DFT results

We ran PBEsol on BeH₂ [P3₁21] (remark: doubtful) and found that its mean linear expansion coefficient α at 300 K is 13.55 ×10⁻⁶ K⁻¹, its linear thermal expansivity normal to the c-axis at 300 K is 19.77 ×10⁻⁶ K⁻¹, its c-axis coefficient of thermal expansion (CTE) at 300 K is 1.122 ×10⁻⁶ K⁻¹, its Grüneisen parameter at 300 K is 0.510, its isobaric heat capacity at 300 K is 31.86 J/(mol K) and its standard entropy at 298.15 K is 24.042 J/(mol K). In experiments on BeH2 (phase not stated), the standard entropy is 4.2 cal/(mol K) (298 K).
When zincblende BeSe (12 GPa) is calculated with LDA, the mean linear expansion coefficient α at 300 K is 3.506 ×10⁻⁶ K⁻¹, the Grüneisen parameter at 300 K is 0.655, the isobaric heat capacity at 300 K is 36.52 J/(mol K) and the standard entropy at 298.15 K is 39.36 J/(mol K).
We ran PET-OMAD-S (machine-learned potential) on Zr3ScN4 [Pm-3m] and found that its mean linear expansion coefficient α at 300 K is 6.401 ×10⁻⁶ K⁻¹, its Grüneisen parameter at 300 K is 1.655, its isobaric heat capacity at 300 K is 155.36 J/(mol K) and its standard entropy at 298.15 K is 138.56 J/(mol K).
When Ta [Im-3m] is calculated with PET-OMAD-S (machine-learned potential), the mean linear expansion coefficient α at 300 K is 7.850 ×10⁻⁶ K⁻¹, the Grüneisen parameter at 300 K is 1.826, the isobaric heat capacity at 300 K is 24.65 J/(mol K) and the standard entropy at 298.15 K is 43.29 J/(mol K). In the lab, it shows a linear thermal expansion coefficient of 6.6 10⁻⁶/K (293 K, selected literature value), a Grüneisen parameter of 1.68, a heat capacity of 25 J/(mol K) (bcc, 293 K) and a standard entropy of 9.94 cal/(mol K) (single crystal, 298 K).
When AlB2-type TiB₂ is calculated with PBEsol, the mean linear expansion coefficient α at 300 K is 4.627 ×10⁻⁶ K⁻¹, the Grüneisen parameter at 300 K is 1.274, the isobaric heat capacity at 300 K is 43.65 J/(mol K) and the standard entropy at 298.15 K is 26.913 J/(mol K). As measured, it has a linear thermal expansion coefficient of 8 10⁻⁶/K, a heat capacity of 42.87 J/(mol K) (polycrystal, 293 K, evaluated fit to published specific heat data) and a standard entropy of 28.5 J/(mol K) (hexagonal, 298 K).
We ran PBEsol on zincblende ZnTe and found that its mean linear expansion coefficient α at 300 K is 7.846 ×10⁻⁶ K⁻¹, its Grüneisen parameter at 300 K is 0.835, its isobaric heat capacity at 300 K is 48.36 J/(mol K) and its standard entropy at 298.15 K is 81.96 J/(mol K). As measured, it has a linear thermal expansion coefficient of 8.2 10⁻⁶/K (300 K), a Grüneisen parameter of 0.07 (zincblende, low-temperature limit, from thermal expansion), a heat capacity of 51 J/(mol K) (sphalerite, 298 K) and a standard entropy of 79 J/(mol K) (zincblende, 298 K).
We ran PET-OMAD-S (machine-learned potential) on zincblende GaSb [F4̄3m] and found that its mean linear expansion coefficient α at 300 K is 6.649 ×10⁻⁶ K⁻¹, its Grüneisen parameter at 300 K is 0.689, its isobaric heat capacity at 300 K is 47.88 J/(mol K) and its standard entropy at 298.15 K is 78.66 J/(mol K). As measured, it has a linear thermal expansion coefficient of 6.9 10⁻⁶/K (zincblende, 300 K), a Grüneisen parameter of 0.75 (high-temperature value, thermal expansion), a heat capacity of 48.5 J/(mol K) (298.15 K) and a standard entropy of 76.1 J/(mol K) (298 K).
We ran PBE on rocksalt RbF and found that its mean linear expansion coefficient α at 300 K is 37.81 ×10⁻⁶ K⁻¹, its Grüneisen parameter at 300 K is 1.682, its isobaric heat capacity at 300 K is 51.06 J/(mol K) and its standard entropy at 298.15 K is 83.34 J/(mol K). Experiment gives it a linear thermal expansion coefficient of 34 10⁻⁶/K (NaCl structure, 298 K, dilatometer), a Grüneisen parameter of 1.4 (NaCl structure, from thermal data), a heat capacity of 12.2 cal/(mol K) and a standard entropy of 75 J/(mol K) (cubic, 298 K).
When rocksalt CsBr is calculated with PET-OMAD-S (machine-learned potential), the mean linear expansion coefficient α at 300 K is 39.59 ×10⁻⁶ K⁻¹, the Grüneisen parameter at 300 K is 1.610, the isobaric heat capacity at 300 K is 52.38 J/(mol K) and the standard entropy at 298.15 K is 117.90 J/(mol K). When CsBr (Pm-3m) is measured, the linear thermal expansion coefficient is 47.9 10⁻⁶/K (293 to 323 K), the Grüneisen parameter is 2 (283 K), the heat capacity is 52.9 J/(mol K) (298 K) and the standard entropy is 113.05 J/(mol K) (298 K).
When CdHg₃S₄ [Cm] is calculated with PBEsol, the mean linear expansion coefficient α at 300 K is 1.962 ×10⁻⁶ K⁻¹, the Grüneisen parameter at 300 K is 0.231, the isobaric heat capacity at 300 K is 187.28 J/(mol K) and the standard entropy at 298.15 K is 336.72 J/(mol K).
When D022 VAl₃ is calculated with PBEsol, the mean linear expansion coefficient α at 300 K is 10.01 ×10⁻⁶ K⁻¹, the Grüneisen parameter at 300 K is 1.539, the isobaric heat capacity at 300 K is 87.64 J/(mol K) and the standard entropy at 298.15 K is 83.28 J/(mol K).
When rocksalt CdO is calculated with PBEsol, the mean linear expansion coefficient α at 300 K is 12.76 ×10⁻⁶ K⁻¹, the Grüneisen parameter at 300 K is 1.965, the isobaric heat capacity at 300 K is 45.72 J/(mol K) and the standard entropy at 298.15 K is 57.04 J/(mol K). Experiment gives it a linear thermal expansion coefficient of 14 10⁻⁶/K (300 K, handbook value), a heat capacity of 43.6 J/(mol K) (rock-salt, 298 K) and a standard entropy of 54.8 J/(mol K) (298.15 K, evaluated compilation).